First-principles data

formula & space group & case & theory & result & experimental value \\
\hline
Sc$_{3}$RhGa$_{2}$AlGe$_{2}$ & #38 & - & r²SCAN & states at the Fermi level per eV per atom of its element (Ge 4p) 0.066 & - \\
SrRhAuGa$_{2}$ & #129 & neutral Sr-site vacancy, simulation box of 30 atoms & HSE06 & density of states within about 0.4 eV of the Fermi level 0.334 states/eV per atom & - \\
Mn$_{5}$Ir$_{2}$Ga & #115 & - & r²SCAN with spin-orbit coupling in second variation & orbital moment of the most magnetic atom in r2SCAN 0.022 μB & - \\
luzonite-type In$_{0.25}$Ga$_{0.75}$As & - & (110) surface, terminated by Ga$_{2}$As$_{2}$ over InGaAs$_{2}$, from the bulk band edges & HSE06 & surface electron affinity 4.3 eV & - \\
Cs$_{3}$TaSe$_{3}$Te & #36 & - & PBEsol & hole mass (harmonic mean over directions) 1.683 m_e & - \\
2H-SnS$_{2}$ & - & - & optB86b-vdW, Reuss's bound, as under hydrostatic pressure & bulk modulus 25 GPa & bulk modulus = 27.9 GPa \\
Cs$_{2}$KPb$_{3}$Po(CO$_{3}$)$_{2}$F$_{3}$ & #156 & - & r²SCAN & magnetic moment 0.0 μB/atom & - \\
Au2In & Cmcm & - & PBEsol & density 14.79 g/cm³; mean distance to the nearest neighbour 2.842 Å; lattice constant a 4.918 Å; lattice constant b 8.611 Å; lattice constant c 5.397 Å; mean distance from the Au site to its first shell of neighbours 3.047 Å & - \\
Ba$_{6}$SnNb$_{4}$O$_{18}$ & #166 & O-site N, Wyck. 18h, x/a = 0.16, y/b = 0.84, z/c = 0.69, allowed chemical potentials that minimize the defect's E$_{f}$ & r²SCAN with HSE06 band edges & formation energy with Fermi level at valence band top (charge 0) 2.93 eV; formation energy with Fermi level at valence band top (charge -1) 4.60 eV & - \\
AlN & #216 & at 6 gigapascals & r²SCAN & volume 10 Å³/atom & AlN (P63mc) at ambient pressure: volume = 10.43 Å³/atom (diffraction) \\
ZrNi$_{4}$Ru & #216 & - & r²SCAN & colour CIELAB (L*) 81; colour CIELAB (a*) -2; colour CIELAB (b*) 1; colour CIELAB (C*) 3 & - \\
Ba$_{4}$Sb$_{4}$Se$_{11}$ & #58 & - & r²SCAN+rVV10 & theoretical band gap 1.4 eV & - \\